According to vdW-DF-cx, SnPt2SSe5 (Cm) (remark: doubtful) has a N(E) within ~0.2 eV of EF of 0.074 states/eV per atom. At the r²SCAN level, the KNiAs(001) surface (Pnma) shows a work function φ of 2.61 eV. At the GGA-PBEsol level, zinc blende gallium phosphide (F-43m) shows a direction-averaged lattice contribution to the thermal conductivity at 300 K of 101.0 W/m·K and an average κL at 300 K (isotopically pure) of 112.6 W/m·K. Measurements on it find a thermal conductivity of 100 W/(m K) (300 K). At the r²SCAN level, CaCo2PtO6 (Cmmm) shows a magnetic moment of 0.17 μB/atom. According to r²SCAN, LaPtSb (P6_3mc) has a volume of 25.5 Å³/atom. At the r²SCAN+rVV10 level, SrCd2SbP (P2_1/m) shows a volume of 26.8 Å³/atom. At the GGA-PBE level, FeCo2Si2 (I4/mmm) shows a crystallographic density Dx of 6.04 g/cm^3, an energy above the lowest-energy combination of other phases of 379 meV/atom, an atomization energy per atom of 4.94 eV per atom and a Fermi-level density of states of 0.44 per eV per atom. According to PET-OMAD-S (machine-learned potential), zinc-blende AlP (F-43m) (+1.5% biaxial strain in the (001) plane) has a volume of 20.7 Å³/atom. According to r²SCAN, zinc blende boron phosphide has a heat of formation of -0.49 eV per atom. Experimentally, it has a formation enthalpy of -115.5 kJ/mol (cubic, 298 K). At the GGA-PBEsol level, ScUO4 (I4_1/amd) shows a maximum on-site magnetic moment of 0.86 μ_B, a magnetisation μ0M of 0.17 T, a modulus of the electron spin polarization P(EF) of 100 % and a magnetic energy difference ΔE = E_other − EFM (lowest-energy other order) of 32 meV per magnetic atom. At the r²SCAN+rVV10 level, LaBi2O4Cl (P4/mmm) shows a magnetic moment of 0.00 μB/atom. According to GGA-PBEsol, RuSe2 (Pa-3) has an a-axis lattice constant of 5.919 Å, a crystallographic density Dx of 8.296 g/cm^3, an average distance from each atom to its closest neighbor of 2.461 Å, a minimum distance from Ru to its nearest neighbors of 2.461 Å and a maximum first-shell bond length around ruthenium of 2.461 Å. In the lab, it shows a = 5.935 Å (pyrite type, X-ray diffraction) and a density of 8.25 g/cm³ (pyrite). At the r²SCAN+rVV10 level, double perovskite Ca2ZnWO6 shows a heat of formation of -2.76 eV per atom. At the GGA-PBEsol level, TiAl3-type TaNi3 shows an incompressibility of 245 GPa. According to G0W0@r²SCAN, strontiohurlbutite (SrBe2(PO4)2) has an offset of the lowest direct bandgap above the fundamental bandgap in one-shot GW before excitonic corrections of 0.00 eV. According to r²SCAN+rVV10, MgBe2Br6 (C2/m) has a frequency of the lowest-lying optical mode of 49 cm-1, a highest Γ-point phonon frequency including LO–TO splitting of 587 cm-1 and a total bandwidth of hyperbolic dispersion of 247 cm-1. According to GGA-PBEsol, K2Mg2SbP (Imma) has a static relative permittivity of 13.3. According to GGA-PBE, U4B15 (Amm2) has a maximum on-site magnetic moment of 1.19 μ_B, a magnetisation μ0M of 0.00 T and a modulus of the electron spin polarization P(EF) of 0.0 %. According to PET-OMAD-S (machine-learned potential), ordered CuBr0.5Cl0.5 (P-4m2) has a volume of 20.1 Å³/atom. At the LDA level, C15 HfZn2 (Fd-3m) shows a N(E) within ~0.2 eV of EF of 1.100 states/eV per atom. At the r²SCAN, with a core hole level, Li2NiSb (F-43m) shows an average Ni 2p3/2 core-electron binding energy (CEBE) in the core-hole approach of 851.93 eV and a maximum Ni 2p3/2 BE difference between sites of 0.00 eV. According to r²SCAN, Cr2UO6 (P-31m) has a calculated smallest direct band-gap energy Eg,dir of 0.88 eV. According to r²SCAN, K3CrH5 (P4/mmm) has a heat of formation of -0.12 eV per atom. According to r²SCAN+U, RbTiF4 (P4/mbm) has a crystallographic density Dx of 3.60 g/cm^3 and an energy above the lowest-energy combination of other phases of 15 meV/atom.